{"compound": "RuPtYBa₃O₉", "space_group": "C2/m", "system": "at 300 K", "method": "r2SCAN", "lattice thermal conductivity within one 100 nm grain (a) [W/(m K)]": 1.7, "lattice thermal conductivity within one 100 nm grain (b) [W/(m K)]": 1.7, "lattice thermal conductivity within one 100 nm grain (c) [W/(m K)]": 1.4}
{"compound": "Pd₅TaP", "space_group": "P4/mmm", "method": "r2SCAN", "interband ε2 (3 eV)": 21, "interband ε2 (5 eV)": 10}
{"compound": "β-BaZn2As2", "space_group": "I4/mmm", "method": "r2SCAN + SOC", "remark": "The undoped crystal's own electrons and holes change the coefficient by 10 μV/K or more up to 10¹⁹ per cm³ at 300 K, up to 10²⁰ at 600 K and up to 10²⁰ at 900 K, and the second set's often at heavier doping and lower temperature too. Those values, of which some even have their sign reversed, hang on the overlap, and on giving electrons and holes the same relaxation time. r2SCAN can close a real gap. HSE06 gives these bands a gap of 0.27 eV", "undoped Seebeck coefficient with scattering by density of states (300 K) [μV/K]": -34, "undoped Seebeck coefficient with scattering by density of states (600 K) [μV/K]": -61, "undoped Seebeck coefficient with scattering by density of states (900 K) [μV/K]": -75}
{"compound": "AgCdInSe3", "space_group": "Cm", "method": "r2SCAN+rVV10", "lattice thermal conductivity in its best direction at 300 K by the Boltzmann equation in r2SCAN [W/(m K)]": 1.04}
{"compound": "FeTeSe", "space_group": "P2/m", "method": "r2SCAN", "lattice constant a [Å]": 5.061, "lattice constant b [Å]": 3.741, "lattice constant c [Å]": 6.018, "density [g/cm³]": 7.657, "mean distance to the nearest neighbour [Å]": 2.446, "β of the conventional cell [°]": 92.90}
{"compound": "ZrLaAsO", "space_group": "P4/nmm", "method": "r2SCAN", "reflectance (450 nm) [%]": 34, "reflectance (550 nm) [%]": 30, "reflectance (633 nm) [%]": 28, "reflectance (650 nm) [%]": 27}
{"compound": "Pb₂GeSn", "space_group": "P3m1", "system": "-2.4% biaxial strain in the (0001) plane, other dimensions held", "method": "r2SCAN", "density of states within about 0.2 eV of the Fermi level [states/eV per atom]": 0.138, "energy relative to the unstrained cell [meV/atom]": 11.91, "mean in-plane stress, positive in tension [GPa]": -2.432}
{"compound": "Sn₃SSe₅", "space_group": "Cm", "measured": "Sn3SSe5 (alloy, P-3m1): optical gap 1.41 eV (300 K, piezoreflectance)", "method": "r2SCAN+rVV10", "computed band gap [eV]": 0.99}
{"compound": "Sn₂AgTeSe₂", "space_group": "Cmc2₁", "method": "HSE06", "computed band gap with spin-orbit coupling [eV]": 0.00}
{"compound": "silver tantalate", "space_group": "R3̄c", "system": "Sr on the Ag site, in equilibrium with the phases into which the crystal would decompose", "method": "r2SCAN with HSE06 band edges", "remark": "further charges may be stable", "formation energy with Fermi level in mid gap [eV]": 0.59}
{"compound": "BaYPuO6", "space_group": "P-31c", "method": "r2SCAN", "formation energy [eV/atom]": -3.03}
{"compound": "Au₂SiSb", "space_group": "R3m", "method": "MACE-MPA-0 (machine-learned potential)", "lowest optical phonon at the zone centre (negative if imaginary) [cm⁻¹]": 38.78}
{"compound": "VYO₃", "space_group": "Pnma", "method": "r2SCAN+U", "shear modulus [GPa]": 94, "Young's modulus [GPa]": 243}
{"compound": "chromium vanadate", "space_group": "P2/c", "method": "r2SCAN+U", "quadrupole coupling size (V) [MHz]": 4.75, "highest NQR line (V) [MHz]": 0.914}
{"compound": "Sr₂GeSe₄", "space_group": "Ama2", "system": "Li on the Sr site, site 4b at 0.25 0.19 0.45, in the growth that favours it most", "method": "r2SCAN+rVV10 with HSE06 band edges", "remark": "further charges may be stable", "formation energy with Fermi level at valence band top (charge +1) [eV]": 1.14, "formation energy with Fermi level at valence band top (charge 0) [eV]": 0.96, "formation energy with Fermi level at valence band top (charge -1) [eV]": 1.59}
{"compound": "KGeO₃", "space_group": "P4mm", "system": "on the lattice of KSnO3", "method": "optB86b-vdW", "remark": "doubtful: the average over energy may be far from the value at the Fermi level itself, and can even change the other way", "density of states within about 0.2 eV of the Fermi level [states/eV per atom]": 1.772}
{"compound": "La4Y2O9", "space_group": "C2/m", "method": "r2SCAN", "shear modulus [GPa]": 51, "Young's modulus [GPa]": 136}
{"compound": "Ni₇MgP₂", "space_group": "I4/mmm", "method": "r2SCAN", "states at the Fermi level [per eV per atom]": 0.41}
{"compound": "Sc2Pb", "space_group": "P63/mmc", "method": "r2SCAN", "density of states within about 0.4 eV of the Fermi level [states/eV per atom]": 1.261}
{"compound": "PtTiS₃Se", "space_group": "P3m1", "system": "+0.8% biaxial strain in the (0001) plane", "method": "r2SCAN+D3(BJ)", "remark": "without LO-TO splitting", "highest zone-center phonon frequency [cm-1]": 353}
{"compound": "Mo₂VHf₂", "space_group": "R3̄m", "system": "+3.6% uniaxial strain along [11-20]", "method": "PBEsol", "lowest optical phonon at the zone centre (negative if imaginary) [cm⁻¹]": 122.1}
{"compound": "CeSr₃Na₂S₆", "space_group": "C2/m", "method": "r2SCAN+rVV10 shifted to the HSE06 gap", "refractive index at long wavelengths": 2.20, "electronic permittivity": 4.86, "refractive index at 589 nm": 2.40, "birefringence at long wavelengths": 0.048, "birefringence at 589 nm": 0.077, "onset of direct absorption at 1 per μm [eV]": 2.63}
{"compound": "C₂₂H₂₈I₄N₄O₂PtS₂", "space_group": "P1̄", "method": "r2SCAN + SOC", "valence spin splitting [meV]": 0.00, "valence spin splitting coefficient α [eV Å]": 0.00, "conduction spin splitting [meV]": 0.00, "conduction spin splitting coefficient α [eV Å]": 0.00}
{"compound": "Ti3HfC4", "space_group": "Cmmm", "method": "r2SCAN", "density [g/cm³]": 7.129, "mean distance to the nearest neighbour [Å]": 2.190, "lattice constant a [Å]": 6.244, "lattice constant b [Å]": 8.830, "lattice constant c [Å]": 3.128, "mean distance from the Hf site to its 6 nearest neighbours [Å]": 2.246}
{"compound": "rhombohedral graphite (C)", "space_group": "R-3m", "system": "at 2 GPa", "method": "r2SCAN+rVV10", "lowest optical phonon at the zone centre (negative if imaginary) [cm⁻¹]": 874.4}
{"compound": "Mg2Zn3Ti5O15", "space_group": "Cc", "method": "r2SCAN+U", "remark": "without LO-TO splitting", "highest zone-center phonon frequency [cm-1]": 794}
{"compound": "amorphous Si94Zr6 oxynitride with 28% N", "method": "r2SCAN+rVV10", "remark": "a learned potential made the glass", "mean Born charge (N) [e]": -2.10, "mean Born charge (O) [e]": -1.78, "mean Born charge (Si) [e]": 3.22, "mean Born charge (Zr) [e]": 4.27}
{"compound": "barium zinc niobate", "space_group": "P3̄m1", "system": "at 300 K", "method": "r2SCAN", "cubic forces at classical thermal displacements percent of harmonic": 14, "four phonon percent of heat carrying phonons scattering": 9, "tunnelling percent of conductivity": 14}
{"compound": "CuBSeS", "space_group": "I2₁2₁2₁", "system": "at 300 K", "method": "r2SCAN", "median free path (heat carriers) [nm]": 120, "median speed (heat carriers) [km/s]": 3.1, "median lifetime (heat carriers) [ps]": 33}
{"compound": "(112̄0)-oriented In₆MgCa₂ surface", "space_group": "P3̄m1", "system": "9.6 Å film", "method": "r2SCAN", "mean distance to the nearest neighbour [Å]": 3.016, "distance between the film's outermost nuclei [Å]": 9.326, "shortest distance between two atoms [Å]": 2.863}
{"compound": "Ru₄Sr₂Si₃Ge", "space_group": "Amm2", "system": "at 10 GPa", "method": "r2SCAN", "density of states within about 0.2 eV of the Fermi level [states/eV per atom]": 0.332}
{"compound": "HoCsS₂", "space_group": "P6₃/mmc", "method": "r2SCAN+rVV10", "field gradient Vzz (Cs) [×10²¹ V/m²]": -18.8, "field gradient's asymmetry (Cs)": 0.00, "quadrupole coupling size (Cs) [MHz]": 1.56, "highest NQR line (Cs) [MHz]": 0.333, "field gradient Vzz (S) [×10²¹ V/m²]": -0.24, "field gradient's asymmetry (S)": 0.00}